Simulation summary

paratellurite (TeO2); r2SCAN+rVV10; calculated smallest direct gap 3.51 eV; vs experiment: smallest direct gap 3.79 eV (alpha-TeO2 (paratellurite), powder, diffuse reflectance spectroscopy)
Be6 C4 O1 Sc2 [R-3m]; HSE06 hybrid DFT; calculated smallest direct gap 2.42 eV
alpha-quartz GeO2 [P3_121]; HSE06 hybrid DFT; calculated smallest direct gap 5.53 eV; vs experiment: band gap 6.6 eV (hexagonal, quartz type)
Pb1 Se4 Sn3 [Pm]; HSE06 hybrid DFT; calculated smallest direct gap 1.33 eV
C5H9Cl5MoNO2 [P2_1]; r2SCAN+rVV10; calculated smallest direct gap 2.09 eV
C12H13NO4 [P-1]; HSE06 hybrid DFT; calculated smallest direct gap 3.47 eV; calculated Eg (with SOC) 3.11 eV
Ba1 Hf1 O6 Sn1 Sr1 [F-43m]; HSE06 hybrid DFT; calculated smallest direct gap 5.81 eV; calculated Eg (with SOC) 5.81 eV; calculated minimum direct band gap with spin-orbit coupling 5.81 eV
Ca3SeF3 [R-3]; HSE06 hybrid DFT; calculated smallest direct gap 1.89 eV; calculated Eg (with SOC) 1.59 eV
Ag1 Np1 O5 Se1 [P-1]; HSE06 hybrid DFT; calculated smallest direct gap 3.85 eV
Ca1 Cu1 H4 K1 [P2_1/m]; HSE06 hybrid DFT; calculated smallest direct gap 3.84 eV; calculated Eg (with SOC) 3.79 eV
BaIr(PO4)2 [C2/m]; HSE06 hybrid DFT; calculated smallest direct gap 1.64 eV
Ag2BiO3 [Pnn2]; HSE06 hybrid DFT; calculated smallest direct gap 1.58 eV; calculated Eg (with SOC) 1.52 eV; calculated minimum direct band gap with spin-orbit coupling 1.52 eV; vs experiment: optical gap 1.25 eV (roughly, at an unstated temperature, by spectroscopic ellipsometry, on a polycrystal), band gap 1.25 eV (orthorhombic Pnn2, ceramic, spectroscopic ellipsometry)
Cl7 Ga3 [Pna2_1]; r2SCAN+rVV10; calculated smallest direct gap 4.35 eV
P3 Si1 W1 [P-3m1]; r2SCAN+D4; calculated smallest direct gap 0.79 eV
Na2 O6 Tc1 W1 [P2_1/c]; HSE06 hybrid DFT; calculated smallest direct gap 1.52 eV; ρ 6.28 g cm⁻³; ΔE vs. competing phases 35 meV atom⁻¹
Co1 Cu1 Ga1 V1 [F-43m]; r2SCAN meta-GGA; calculated smallest direct gap 0.21 eV
CsNbS4 [C2/c]; r2SCAN+rVV10; calculated smallest direct gap 1.18 eV
P2 S6 Zr1 [R3]; HSE06 hybrid DFT; calculated smallest direct gap 2.78 eV; calculated Eg (with SOC) 2.70 eV
O3 Se1 Zn1 [C2/m]; HSE06 hybrid DFT; calculated smallest direct gap 4.82 eV; calculated Eg (with SOC) 4.48 eV
Al1 Ba1 Se4 Y1 [P2_1/m]; HSE06 hybrid DFT; calculated smallest direct gap 2.42 eV; calculated Eg (with SOC) 2.14 eV
Ag1 Cd1 Cu1 Si1 Te4 [I-4]; HSE06 hybrid DFT; calculated smallest direct gap 1.16 eV; ρ 5.71 g cm⁻³; ΔE vs. competing phases 2 meV atom⁻¹
Li2 Mn1 Na1 O4 [Pmn2_1]; r2SCAN+U; calculated smallest direct gap 2.22 eV
C10H13CuN3O7 [P-1]; HSE06 hybrid DFT; calculated smallest direct gap 3.66 eV
Au3 La3 Sb4 [I-43d]; GW (G0W0 from r2SCAN); calculated smallest direct gap 1.05 eV; quasiparticle renormalization factor Z at the VBM 0.77; quasiparticle weight at the conduction band minimum 0.77; calculated Eg (with SOC) 0.77 eV; calculated minimum direct band gap with spin-orbit coupling 0.93 eV; vs experiment: smallest direct gap 0.7 eV (polycrystal, optical reflectivity), band gap 0.15 eV (polycrystal, optical reflectivity)
As6 F46 Nd2 Xe5 [C2/m]; HSE06 hybrid DFT (remark: 4f levels left out); calculated smallest direct gap 4.83 eV; calculated Eg (with SOC) 4.69 eV; calculated minimum direct band gap with spin-orbit coupling 4.69 eV
Ca2 Np1 O6 Rb3 [C2/m]; HSE06 hybrid DFT; calculated smallest direct gap 3.15 eV
C22H26CdCl2N6O12 [P-1]; HSE06 hybrid DFT; calculated smallest direct gap 3.41 eV; calculated Eg (with SOC) 3.37 eV
F5 Fe6 O7 [C2]; HSE06 hybrid DFT; calculated smallest direct gap 2.16 eV
Ca1 Cd1 F6 Fe1 [P4_2nm]; HSE06 hybrid DFT; calculated smallest direct gap 2.83 eV
Mg2AlTaN4 [Pmn21]; HSE06 hybrid DFT; calculated smallest direct gap 4.85 eV; calculated Eg (with SOC) 4.59 eV; calculated minimum direct band gap with spin-orbit coupling 4.77 eV
Mn1 O6 Pt1 Sn1 [P4_2nm]; HSE06 hybrid DFT; calculated smallest direct gap 2.07 eV; calculated Eg (with SOC) 1.92 eV
I2 S2 U1 [C2/m]; HSE06 hybrid DFT; calculated smallest direct gap 2.70 eV